First-principles data

| Crystal | Symmetry | Method | Remark | Result | expt. |
|---|---|---|---|---|---|
| Ca₅P₈ | C2/m | HSE06 | - | calculated least direct gap 1.91 eV; calculated band gap with spin-orbit coupling 1.88 eV | - |
| Cu2NiSn3S8 | R-3m | HSE06 | - | calculated least direct gap 1.42 eV; calculated band gap with spin-orbit coupling 1.34 eV | - |
| Cs2HoYSe4 | P2/m | HSE06 | 4f levels left out | calculated least direct gap 2.59 eV | - |
| Li₁₆Nb₂ON₈ | R3̄ | HSE06 | - | calculated least direct gap 4.61 eV; calculated band gap with spin-orbit coupling 4.53 eV | - |
| tellurium dioxide | Pnma | HSE06 | - | calculated least direct gap 4.37 eV; calculated band gap with spin-orbit coupling 4.20 eV; calculated least direct gap with spin-orbit coupling 4.33 eV | TeO2 (alpha-TeO2 (paratellurite), P41212): smallest direct gap = 3.79 eV (powder, diffuse reflectance spectroscopy); TeO2 (α, P41212): optical gap = 3.75 eV |
| GdV(PO₄)₂ | C2 | HSE06 | - | calculated least direct gap 3.50 eV | - |
| BaCa2V2O8 | R-3 | GW (G0W0 from r2SCAN) | - | calculated least direct gap 6.23 eV; quasiparticle weight at valence top 0.75; quasiparticle weight at conduction bottom 0.75; calculated band gap with spin-orbit coupling 6.15 eV; calculated least direct gap with spin-orbit coupling 6.23 eV | - |
| Ac₃O₄At | P4/mmm | HSE06 | - | calculated least direct gap 3.66 eV; calculated band gap with spin-orbit coupling 2.84 eV; calculated least direct gap with spin-orbit coupling 2.89 eV | - |
| ordered MgSe₀.₇₅S₀.₂₅ | R3m | GW (G0W0 from r2SCAN) | - | calculated least direct gap 4.69 eV; quasiparticle weight at valence top 0.79; quasiparticle weight at conduction bottom 0.83; calculated band gap with spin-orbit coupling 4.57 eV; calculated least direct gap with spin-orbit coupling 4.57 eV | - |
| CsYTiSe₄ | P2₁/m | HSE06 | - | calculated least direct gap 2.55 eV; calculated band gap with spin-orbit coupling 2.52 eV | - |
| Ca₂SnGeN₄ | I4̄2m | HSE06 | - | calculated least direct gap 2.09 eV | - |
| Fr2AgScBr6 | Fm-3m | r2SCAN+rVV10 | - | calculated least direct gap 3.23 eV; calculated band gap with spin-orbit coupling 3.09 eV; calculated least direct gap with spin-orbit coupling 3.13 eV | - |
| Ti(CO3)2 | P21/c | HSE06 | - | calculated least direct gap 3.60 eV; calculated band gap with spin-orbit coupling 3.53 eV | - |
| MgMnB₂O₅ | P1̄ | HSE06 | - | calculated least direct gap 5.11 eV | - |
| copper oxychloride | Pnma | r2SCAN | - | calculated least direct gap 1.15 eV | - |
| CdSb₂O₆ | P3̄1m | r2SCAN | - | calculated least direct gap 2.76 eV; calculated band gap with spin-orbit coupling 2.43 eV | optical gap = 3.48 eV (at an unstated temperature, from a diffuse-reflectance Tauc plot, on a powder) |
| potassium hexafluorohafnate | C2/c | r2SCAN0 | - | calculated least direct gap 10.15 eV; density 4.85 g/cm³; energy above competing phases -11 meV/atom | density = 4.76 g/cm³ |
| ZnSnAsP | I212121 | HSE06 | - | calculated least direct gap 1.14 eV | - |
| Li3FeO4 | P2/c | HSE06 | - | calculated least direct gap 2.73 eV | - |
| Ca3PbSe4 | R-3m | HSE06 | - | calculated least direct gap 2.51 eV; calculated band gap with spin-orbit coupling 2.06 eV; density 4.93 g/cm³; energy above competing phases 13 meV/atom | - |
| BaCo₂F₆ | P3̄1m | HSE06 | - | calculated least direct gap 5.09 eV | - |
| lithium aluminum selenide | Pna2₁ | HSE06 | - | calculated least direct gap 4.18 eV | band gap = 3.6 eV (powder, optical band gap) |
| (NH₄)₃Pb₃BiTe₄F₄ | P3m1 | HSE06 | - | calculated least direct gap 1.10 eV | - |
| C₁₆H₁₅Cl₂NO₂S | P1̄ | r2SCAN+rVV10 | - | calculated least direct gap 3.92 eV | - |